Calculated properties

| Crystal | Space group | Case | experiment | Functional | Calculated energy gap [eV] |
|---|---|---|---|---|---|
| Sr3SiO | Imma | under biaxial strain of -0.5% in the (100) plane | unstrained Sr3SiO (Pnma): band gap = 0.84 eV (powder, diffuse reflectance) | r2SCANh | 0.7 |
| CaLa3 | P-6m2 | on the lattice of CaY3 | - | HSE12s | 0.0 |
| Al2GaSc2N5 | R3m | - | - | DFT-PBEsol | 0.6 |
| Ga3In3As2P4 | Pmm2 | - | - | EV93 | 1.1 |